Computed values

H-phase Ti2AlN(0001)/B1 MgO(100) stack by r2SCAN+rVV10 → shortest film–substrate distance 2.42 Å, interface dipole Δ 2.75 eV
NdMg intermetallic (space group Pm-3m) by r2SCAN → reflection dip wavelength λ_dip 400 nm, reflectance at the local minimum of the reflection spectrum 51 %
bismuth iron oxide BiFeO3 (space group R-3c) by r2SCAN → T_N 609 K, molecular-field ordering temperature 826 K, Weiss temperature θ_W -806 K, width of the magnon spectrum 94 meV, max. magnon speed 33 km s⁻¹ [observed: BiFeO3 (rhombohedrally distorted perovskite, R3c): Néel temperature = 370 °C; BiFeO3 (R3c): highest magnon energy = 72.5 meV (at 5 K, by inelastic neutron scattering, on co-aligned single crystals)]
yttrium magnesium titanium sulfide Y3Mg2TiS8 (space group R-3m), 300 K by r2SCAN → a-axis lattice thermal conductivity 7.1 W/(m K), phonon thermal conductivity along b 7.1 W/(m K), κ_lat (c axis) 7.0 W/(m K)
C6H12N2O4 (space group P2_1) by r2SCAN+rVV10 → valence-band separation E_v1 − E_v2 0.00 eV
chalcopyrite ZnSnP2, phosphorus-site nitrogen, substituted fraction x = 1/16 by PET-MAD-S 1.6 (machine-learned potential) → substitution energy E_sub 1.21 eV
La2MgGa (space group Cmcm) by r2SCAN → calculated E_g 0.00 eV
LaTaN3 (space group C2/m) by r2SCAN → ΔH_f -1.34 eV atom⁻¹
rubidium iron bromide RbFeBr3 (space group C2/c) by r2SCAN+U+rVV10 → average Bader volume of Rb 29.2 Å³, average Bader volume of Fe 11.5 Å³, average Bader volume of Br 35.9 Å³
tetragonal LaCuOSe(102) grown on cubic SrTiO3(100) by r2SCAN+rVV10 with HSE06 band edges → hole barrier from the film into the substrate 2.18 eV, electron barrier from the substrate into the film 1.47 eV
barium strontium sulfide Ba3SrS4 (space group P4/mmm) by r2SCAN+rVV10 → band gap pressure coefficient -38.7 meV/GPa, calculated volume deformation potential of the band gap a_V 1.86 eV, calculated volume deformation potential of the minimum direct band gap 1.86 eV, bulk modulus under hydrostatic loading 48.0 GPa
calcium gallium oxide CaGa2O4 (space group Pna2_1), oxygen self-interstitial by r2SCAN with HSE06 band edges → (+2/+1) charge transition level above the VBM 0.44 eV, (+2/+1) charge transition level below the CBM 4.43 eV, (+1/0) charge transition level above the VBM 1.08 eV, (+1/0) charge transition level below the CBM 3.79 eV, (0/−1) charge transition level above the VBM 2.77 eV, (0/−1) charge transition level below the CBM 2.10 eV
TaRu on 4H-SiC(0001) by r2SCAN → γ_int 1.21 J/m²
SrLaTa2O3N3 (space group P1) by r2SCAN → hole mass along an axis tilted 8° from [111] 0.77 m_0, hole mass along an axis tilted 10° from [11−1] 1.6 m_0, effective mass of holes in the [1−10] direction 17 m_0
WOF3 (space group C2/m) by r2SCAN+U+rVV10 shifted to the HSE06 gap → refractive index at 589 nm at 30° to the c axis 1.36, n (λ = 589 nm, E at 30° to a) 1.85, index of refraction at 4° to the b-axis for a wavelength of 589 nm 1.87
ScMgPd4Ga2 intermetallic (space group R-3m) by r2SCAN → V_zz at the Sc nucleus 0.28 ×10²¹ V/m², η of the EFG at Sc 0.00, Sc quadrupolar coupling constant C_Q (absolute value) 1.51 MHz, max. NQR freq. (Sc) 0.323 MHz, V_zz at the Mg nucleus -0.14 ×10²¹ V/m², η of the EFG at Mg 0.00
alpha-quartz SiO2, silicon-site hafnium next to an interstitial sodium atom by PBE0 (remark: the host may rearrange around Hf_Si–Na_i(-1)) → (+1/−1) charge transition level above the VBM 6.71 eV
AgMg2AlS4 (space group I-42m), at 300 K by r2SCAN → a-axis lattice thermal conductivity 3.5 W/(m K), phonon thermal conductivity along b 3.5 W/(m K), κ_lat (c axis) 3.8 W/(m K)
Cs2OsOCl5 (space group I4mm) by r2SCAN+rVV10 → in-plane electron effective mass m*_ab 15 m_0, electron mass parallel to the c-axis 45 m_0
YbCr2Al20 intermetallic (space group Fd-3m), aluminum diffusing interstitially, path: the easiest by r2SCAN on a learned potential's paths → migration barrier 0.02 eV
SmTi2Ir2 intermetallic (space group I4/mmm), interstitial oxygen atom by r2SCAN (remark: 4f moments left out) → single-atom oxygen binding energy in the host 3.46 eV, excess volume of the cell with one added O atom over the pristine cell 3.9 Å³, ΔM_tot of the cell on adding one O atom 0.00 μ_B
V3MnNi8 intermetallic (space group Fmmm), double counting: fixed, bands: r2scan, kelvin: 600 by r2SCAN+DMFT at 600 K with a fixed double counting, paramagnetic → gap in the paramagnetic DMFT spectral function 0.0 eV, DMFT persistent local moment 1.53 μ_B, equal-time local moment from DMFT 2.52 μ_B
CaF2-type NiSi2(111)/trigonal ZrS2(0001) stack by r2SCAN+rVV10 → shortest film–substrate distance 2.30 Å, interface dipole Δ -0.91 eV
Sr4GeN4 (space group C2/c) by r2SCAN → band gap pressure coefficient 43.9 meV/GPa, calculated volume deformation potential of the band gap a_V -3.39 eV, calculated volume deformation potential of the minimum direct band gap -3.89 eV, bulk modulus under hydrostatic loading 77.3 GPa